Task: estimate the r2SCAN+rVV10 result for cubic Hg₂Ir₂O₇ in No. 227.
Answer: compression modulus 198 GPa

Task: estimate the hybrid DFT (HSE06) result for tetragonal Mg₄CuGa in No. 97.
Answer: compression modulus 50 GPa

Q: What does DFT (r2SCAN) give for tetragonal Sr₂PdCu₃Ge₄ in No. 115?
A: The compression modulus is 82 GPa.

Task: estimate the DFT (r2SCAN) result for Zr2TiIn in P4/mmm.
Answer: compression modulus 95 GPa

Q: What does DFT (r2SCAN) give for orthorhombic Sc₂Pt in No. 62?
A: The compression modulus is 97 GPa.

In experiments on AgCuO2 (C2/m), the bulk modulus is 118.2 GPa (high-pressure X-ray powder diffraction to 36 GPa).
Task: estimate the r2SCAN+U result for monoclinic AgCuO₂ in No. 12.
Answer: compression modulus 68 GPa

Q: What does DFT (r2SCAN) give for orthorhombic SrDy₂S₄ in No. 62?
A: The compression modulus is 64 GPa.

Q: What does DFT (r2SCAN) give for orthorhombic CaIrSi in No. 62?
A: The compression modulus is 125 GPa.